What is the electron affinity of radon? It is zero or negative, since the atom doesn't bind an extra electron. In the gas phase, scandium has an electron affinity of 17 kJ/mol as a free atom. The element yttrium has an electron affinity of 30 kJ/mol. Tables give the electron affinity of nickel as 112 kJ/mol.